DFT results

monoclinic InSn(BF4)F2 (C2) | r2SCAN+rVV10 (remark: has imaginary modes; without LO-TO splitting) | highest zone-center phonon 1087 cm-1
rhombohedral Sc4RuRh2Sn (R-3m) | DFT (r2SCAN) | states at the Fermi level 0.37 per eV per atom
triclinic PbIrCl6 (P-1) | r2SCAN+rVV10 | band centre from the valence band top (filled shells, Cl 3p) -2.79 eV
hexagonal TiSnSe2 (P63/mmc) | DFT (r2SCAN) | mean Bader charge (Ti) 1.58 e | mean Bader charge (Sn) 0.37 e | mean Bader charge (Se) -0.97 e
cubic Mg3Al2Si3O12 (Ia-3d) | rVV10 | calculated band gap 4.84 eV [measured: band gap = 8.7 eV (pyrope, 300 K, normal-incidence specular reflectance)]
tetragonal SrPd2Ge2 (I4/mmm) | DFT (r2SCAN) | volume 19.9 Å³/atom
orthorhombic ScZr2Al (Cmcm) | DFT (r2SCAN) | mean Bader basin volume (Sc) 13.1 Å³ | mean Bader basin volume (Zr) 22.4 Å³ | mean Bader basin volume (Al) 26.6 Å³
tetragonal BaPdGa6 (P4/mmm) | TM (remark: doubtful: it includes the strain energy of another functional's geometry) | formation energy -0.49 eV/atom
orthorhombic Rb2VO(P2O7) (Pnma) | r2SCAN+U | mean Bader charge (Rb) 0.91 e | mean Bader charge (V) 2.15 e | mean Bader charge (P) 3.86 e | mean Bader charge (O) -1.46 e
orthorhombic lead formate (P212121) | r2SCAN+rVV10 | volume 11.4 Å³/atom [measured: volume = 11.78 Å³/atom (297 K, diffraction)]
orthorhombic CmTiO3 (Pnma) | r2SCAN+U | other spins edge below the valence band top 2.11 eV | other spins edge above the conduction band bottom 0.54 eV
trigonal SiP4Se7 (P-3m1) | r2SCAN+rVV10 | shear modulus (Hill average) 25.74 GPa | Young's modulus (Hill average) 64.89 GPa | elastic constant C11 122.6 GPa | elastic constant C12 47.16 GPa | elastic constant C13 19.82 GPa | elastic constant C33 46.18 GPa
MgTiO3 (P-1), at 300 K | DFT (r2SCAN) | median free path (heat carriers) 58 nm | median speed (heat carriers) 3.7 km/s | median lifetime (heat carriers) 14 ps
orthorhombic SrSnS3 (Pnma), antimony on the tin site (Sb_Sn), growth conditions most conducive to defect formation | r2SCAN with HSE06 band edges | formation energy with Fermi level at valence band top (charge +1) -0.42 eV | formation energy with Fermi level at valence band top (charge -1) 1.67 eV
Cu3VTe3Se (R3m), (0001) surface, ending in 3 Cu over Se, from the bulk band edges | DFT (r2SCAN) | surface electron affinity 4.77 eV
tetragonal YAuAl3 (I4mm) | DFT (r2SCAN) | interband ε2 (0.5 eV) 12 | interband ε2 (0.75 eV) 58 | interband ε2 (1 eV) 34 | interband ε2 (1.25 eV) 30 | interband ε2 (1.5 eV) 35 | interband ε2 (2 eV) 26
PbHfO3/Ca0.5Pb0.5HfO3 on PbHfO3(001) | a dielectric-dependent hybrid with spin–orbit coupling (remark: this method failed a lab check: barrier for electrons) | electron barrier from the first layer into the second 1.07 eV
amorphous Zr90Ba10 oxynitride with 40% N | r2SCAN+rVV10 (remark: a learned potential made the glass) | electronic dielectric constant 5.85 | static dielectric constant 27.7
monoclinic C4HP5 (P21/c) | optPBE-vdW (remark: doubtful: it includes the strain energy of another functional's geometry) | formation energy 0.53 eV/atom
rhombohedral Ir3PtB3 (R-3) | DFT (r2SCAN) | shear modulus 68.9 GPa | Young's modulus 188 GPa | Poisson ratio 0.36 | density 15.4 g/cm³ | hydrostatic bulk modulus 220 GPa | universal anisotropy index 3.0
Gd3NbO7 (Cmcm) | hybrid DFT (HSE06) | calculated band gap 4.11 eV
hexagonal Ti2RhGa3 (P63/mmc) | DFT (r2SCAN) | formation energy -0.63 eV/atom
trigonal SrMn2Sb2 (P-3m1) | r2SCAN+rVV10 | mean Bader charge (Sr) 1.42 e | mean Bader charge (Mn) 0.73 e | mean Bader charge (Sb) -1.44 e
F-43m AlSb(110) on a P-4m2 InGaSb2(112) [zincblende (110)] substrate | hybrid DFT (HSE06) (remark: not checked against measurements) | valence offset (film less substrate) -0.57 eV | conduction offset (film less substrate) 0.87 eV